Calculated properties

Pb2TeI2 in No. 164, carriers: electrons / full matrix elements in PBEsol, on HSE06's bands / μe from full e–ph matrix elements 220 cm² V⁻¹ s⁻¹
CuInSe2:Mg (N_Mg = 10^18 cm⁻³, T_growth = 950 °C, anion share = 1, Cu share = 1) / VASP (PBEsol with hybrid band edges) / log₁₀ of the charge carried by compensating defects in e per cm³ 20.84 / chemical-potential supersaturation -0.905 eV
MnCo3 intermetallic in No. 221, (111)-oriented surface, 7.9 Å thick film / PBEsol (remark: doubtful) / specific surface energy 2.86 J m-2
Gd3MgH4 in P4/mmm / r²SCAN / ρ 6.32 g cm⁻³ / ΔE vs. competing phases 30 meV per atom / cohesive energy (E_coh) 3.44 eV atom⁻¹ / total density of states (TDOS) at EF 0.40 per eV per atom
ottemannite Sn2S3, temperature: 300 / self-consistent phonons (a learned potential corrected by r²SCAN+rVV10, on DFT's structure as the potential relaxed it when warm) / SCPH lowest static phonon frequency of the superlattice at room temperature with an interatomic potential corrected to the r2SCAN level 22 cm^-1 / lowest static phonon frequency among unit-cell-doubling modes at room temperature from SCPH using an r²SCAN-corrected interatomic potential 22 cm^-1 / static SCPH frequency of the lowest zone-center optical mode at room temperature using an r2SCAN-corrected MLIP 32 cm^-1 / σ^A (300 K, SCPH, r²SCAN+rVV10-corrected ML potential) 0.23 / volume at room temperature from SCPH with an r2SCAN-corrected machine-learned potential 23.99 Å^3/atom / F_vib(300 K, SCPH, r2SCAN-corrected MLIP) -19.5 meV per atom; vs experiment: volume = 23.28 Å³/atom (diffraction)
PtS in P42/mmc, at 8 GPa / PBEsol / wavenumber of the lowest-lying optical phonon at the Brillouin zone centre (negative if imaginary) 108.5 cm^-1
Cs2H17 in Pmm2 / G0W0@HSE06 / minimum direct G0W0 band gap (HSE06 starting point) 6.02 eV / minimum direct gap minus fundamental gap (G0W0 on HSE06) 0.06 eV
ordered Hf0.5Ti0.5Pt3 in No. 123 / PBEsol, quasi-harmonic to first order / PBEsol coefficient of linear thermal expansion (CLTE) at room temperature, averaged over the three axes 8.3 10⁻⁶/K / average αL (PBEsol, 300–1000 K) 8.6 10⁻⁶/K / Grüneisen γ (PBEsol, 300 K) 2.47 / αV BT (300 K, PBEsol) 6.47 MPa/K